Computed values

| Crystal | Space group | Case | Functional | Remark | Result | experiment |
|---|---|---|---|---|---|---|
| AgCrSe₂ | R3m | - | DFT-r2SCAN | - | effective density of states in the valence band at 300 K 1.6e+20 cm⁻³; energy offset ΔE to the next same-spin valence band 0.00 eV; E_VBM − E_VBM(opposite spin) 0.11 eV | - |
| Gd₂CoSn₄ | Amm2 | - | DFT-r2SCAN | - | shortest Co–Sn bond length 2.46 Å; Sn–Sn nearest-neighbor distance 2.94 Å; shortest Gd–Sn bond length 3.22 Å | - |
| ordered HfW₀.₅Mo₀.₅Cr | C2/m | - | rVV10 | - | electronic density of states near the Fermi level (within about 0.2 eV) 0.560 states/eV per atom | - |
| full-Heusler Cu₂MnSn | - | - | DFT-r2SCAN | - | V/N 14.9 A^3/atom | volume 14.72 Å³/atom (diffraction) |
| AgAlGeS4 | I-4 | - | DFT-r2SCAN | signs depend on the cell's orientation | ionic Pockels coefficient r41 1.63 pm/V; ionic Pockels coefficient r63 0.69 pm/V; ionic Pockels coefficient r13 0.45 pm/V; ionic Pockels coefficient r51 0.30 pm/V | - |
| paralaurionite (Pb(OH)Cl) | - | - | r²SCAN+rVV10 | - | G 14.8 GPa; Young's modulus E 39.4 GPa; Poisson's ratio ν 0.33; theoretical density 6.25 g/cc; bulk modulus under hydrostatic loading 36.9 GPa; A^U 0.46 | density 6.2 g/cm³ (paralaurionite) |
| Mg₂Pb₃S₄Se | R3̄m | - | optPBE-vdW | - | harmonic mean of the directional hole effective masses 0.295 m0 | - |
| La5GeBi4 | I4/m | - | r²SCAN+rVV10 | - | free-carrier plasma energy without interband screening 2.56 eV; smallest principal Drude plasma energy ħω_p 2.46 eV; lowest bulk plasmon energy 9.67 eV; solar-weighted absorptance of an optically thick sample 62 %; visible light transmittance of a 10 nm film 45 %; spectral extent of optical hyperbolicity 0.00 eV | - |
| UNpZr₂N₄ | P2/m | - | DFT-r2SCAN | - | spontaneous magnetization 0.58 T; spin polarization at the Fermi level 22 % | - |
| Rb2TaI2Br4 | Fmmm | - | r²SCAN+rVV10 | - | mean energy of the filled bromine 4p states measured from the valence band edge -3.60 eV | - |
| V₆Ga₂CN | C2/m | - | DFT-PBEsol | - | V/N 11.7 A^3/atom | - |
| RbInTe₂ | I4/mcm | - | r²SCAN with independent particles and HSE06's gap | - | spread in the absorption edge across light polarizations 0.13 eV; high-frequency dielectric constant ε∞ in the independent-particle approximation 6.78; theoretical maximum solar cell efficiency for a film 500 nm thick 6.3 %; absorption coefficient at 589 nm 0.00 per μm | - |
| Cs2U2O7 | C2/m | (010) surface, ending in Cs2U2O7 over Cs2U2O7, from the bulk band edges | DFT-r2SCAN | - | E_vac − E_CBM 2.64 eV | - |
| Cs₂La₂Bi₂Se | I4/mmm | - | DFT-HSE06 | - | theoretical band gap Eg 0.00 eV | - |
| Ba₂In₂Sn | C2/m | 119Sn Mössbauer spectroscopy | DFT-r2SCAN | - | δ(Sn) relative to CaSnO₃ or SnO₂ 1.94 mm/s; quadrupole splitting ΔEQ of Sn 0.78 mm/s; electric field gradient Vzz at Sn -9.31 ×10²¹ V/m²; tin electric field gradient (EFG) asymmetry parameter 0.21 | - |
| BaInAlF₆ | P3m1 | - | DFT-r2SCAN | - | position of the strongest infrared absorption band 577 cm-1; integrated IR intensity (strongest peak) 1034 km/mol; combined IR intensity of all vibrational modes 2897 km/mol; maximum polar-mode LO frequency ωLO 648 cm-1 | - |